Ta2Ru5B2As (space group P4/mbm)
functional: r²SCAN
calculated band gap with spin-orbit coupling: 0.00 eV

MnPd3 (space group No. 221), cell parameters taken from MnNi3
functional: HSE
lowest optical phonon at the zone centre (negative if imaginary): 228.9 cm⁻¹

TlCoPuCl6 (space group No. 9)
functional: r2SCAN+U
nearest neighbours (Co–Cl): 2.47 Å
nearest neighbours (Pu–Cl): 2.72 Å
nearest neighbours (Tl–Cl): 3.20 Å

TiCu3Ga (space group No. 63)
functional: r²SCAN
electrons per atom (filled shells, Ga 4p): 3.0
band centre from the Fermi level (filled shells, Ga 4p): -3.66 eV

SiBPN4 (space group R3)
functional: r²SCAN
static permittivity: 6.4

Y2SnTe4 (space group No. 12), electrons
functional: HSE06 with spin–orbit coupling
Seebeck coefficient at 300 K (doping 1e+18 per cm³): -483 μV/K
Seebeck coefficient at 300 K (doping 1e+19 per cm³): -292 μV/K
Seebeck coefficient at 300 K (doping 1e+20 per cm³): -134 μV/K
Seebeck coefficient at 300 K (doping 1e+21 per cm³): -27 μV/K

BaAl2Si2 (space group No. 62)
functional: HSE06 with spin–orbit coupling
undoped Seebeck coefficient with scattering by density of states (300 K): -21 μV/K
undoped Seebeck coefficient with scattering by density of states (600 K): -33 μV/K
undoped Seebeck coefficient with scattering by density of states (900 K): -40 μV/K

ThOI2 (space group No. 8)
functional: HSE06+D3(BJ)
volume: 27.3 Å³ per atom

Mn2Fe5Si8O24 (space group No. 58)
functional: r2SCAN+U shifted to the HSE06 gap
refractive index at long wavelengths: 1.77
electronic permittivity: 3.14
refractive index at 589 nm: 1.83
birefringence at long wavelengths: 0.072
birefringence at 589 nm: 0.156
onset of direct absorption at 1 per μm: 1.75 eV

chalcopyrite MgSiAs2 (space group I-42d)
functional: HSE
calculated band gap: 1.78 eV
observed: band gap 1.83 eV

Ca3Au2Zn2As4 (space group No. 164)
functional: r²SCAN
shear modulus: 34.9 GPa
Young's modulus: 89.3 GPa
Poisson ratio: 0.28
density: 6.49 g/cm³
hydrostatic bulk modulus: 64.2 GPa
universal anisotropy index: 0.40

ordered MgTe0.8Se0.2 (space group No. 156), evaluated at temperature T = 300 K
functional: r2SCAN+rVV10
lattice thermal conductivity (a): 8.8 W/(m K)
lattice thermal conductivity (b): 8.8 W/(m K)
lattice thermal conductivity (c): 5.0 W/(m K)

YSc5P6 (space group C2/m)
functional: r²SCAN
states at the Fermi level per eV per atom of its element (Y 4d): 0.11
states at the Fermi level per eV per atom of its element (Sc 3d): 0.11
states at the Fermi level per eV per atom of its element (P 3p): 0.081

ScAg2Zn (space group No. 99)
functional: r²SCAN
volume: 17.7 Å³ per atom

Ti4InC2Se (space group P-6m2)
functional: r²SCAN
wavelength (dip in reflectance): 410 nm
reflectance (dip in reflectance): 39 %

ScIrGa2 (space group No. 63)
functional: r²SCAN
elastic constant (C44): 61.5 GPa
elastic constant (C55): 77.9 GPa
elastic constant (C66): 14.4 GPa